- CsPu(AsO4)2 (#147): r2SCAN+U average volume per atom 18.8 Å^3/atom
- RhSb (Pnma), no spin: r2SCAN+rVV10 average volume per atom 18.4 Å^3/atom; vs expt.: RhSb (Pnma): volume = 18.23 Å³/atom (diffraction)
- sodium indium titanium bromide NaIn2TiBr6 (#2): r2SCAN+U+rVV10 average volume per atom 30.2 Å^3/atom
- yttrium titanium copper nitride Y2Ti4Cu3N3 (#15): DFT (r2SCAN) average volume per atom 13.7 Å^3/atom